Simulation summary

formula & symmetry & case & theory & remark & volume [Å³/atom] & measured \\
\hline
IrPt$_3$ & Pm$\bar{3}$m, cubic & - & DFT (r2SCAN) & - & 15.1 & - \\
MnTiVO4 & Cm & - & DFT (r2SCAN) & - & 10.6 & - \\
antiperovskite Ba$_3$SnO & Pm$\bar{3}$m, cubic & under an applied pressure of 6 GPa & DFT (r2SCAN) & - & 29.1 & Ba3SnO (Pm-3m) at ambient pressure: volume = 32.34 Å³/atom (diffraction) \\
Ca$_4$P$_2$Te & I$\bar{4}$2d, tetragonal & - & r²SCAN+rVV10 & - & 25.5 & - \\
Sc$_3$RuAl$_2$ & P4/mmm, tetragonal & - & DFT (r2SCAN) & - & 18.3 & - \\
NbPdTe$_4$ & Cm, monoclinic & - & rev-vdW-DF2 & - & 25.8 & - \\
NiCoSn$_2$O$_6$ & R$\bar{3}$, rhombohedral & - & r²SCAN+U & - & 11.3 & - \\
Ta$_7$Co & Im$\bar{3}$m, cubic & - & DFT-PBEsol & - & 16.7 & - \\
PdCoNi$_2$Ge$_2$ & P$\bar{6}$m2, hexagonal & - & MS-B86bl & - & 12.4 & - \\
Ag$_8$Nb(BC$_4$N$_4$)$_7$(CN)$_4$ & R3, rhombohedral & - & DFT (r2SCAN) & - & 18.9 & - \\
CsUAuTe$_3$ & Cmcm, orthorhombic & +2.4% equibiaxial strain in (010) & SevenNet-0 (machine-learned potential) & - & 38.6 & - \\
HfCu$_5$Zn$_7$ & Imm2, orthorhombic & - & DFT (r2SCAN) & - & 13.5 & - \\
BaPbMnO4 & I4mm & - & DFT-PBEsol & doubtful: it relaxed to a cell whose proportions differ from the given one's by over 8% & 13.7 & - \\
ZrAgAu & P$\bar{6}$m2, hexagonal & - & DFT (r2SCAN) & - & 18.5 & - \\
Cs$_2$LiCuCl$_4$ & Fddd, orthorhombic & - & r²SCAN+rVV10 & - & 28.3 & - \\
Ti$_5$Si & Cmmm, orthorhombic & - & DFT (r2SCAN) & - & 16.2 & - \\
HgInAsSe & Cm & - & DFT (LDA) & - & 27.5 & - \\
WMoS4 & Amm2 & - & r²SCAN+rVV10 & - & 18.4 & - \\
Mg(HSO4)2 & P21/c & - & DFT (r2SCAN) & - & 11.3 & - \\
GaZrO$_4$ & P2$_1$/c, monoclinic & - & DFT (r2SCAN) & - & 12.1 & - \\
Fe6CoGe & P4/mmm & - & DFT (r2SCAN) & - & 11.9 & - \\
MnCo$_3$ & Fm$\bar{3}$m, cubic & - & DFT (r2SCAN) & - & 11.5 & - \\
Na2LaYO4 & P2/m & - & DFT (r2SCAN) & - & 14.9 & - \\
Ga3Al3N4P2 & P3m1 & - & PET-OMat-S (machine-learned potential) & - & 13.8 & - \\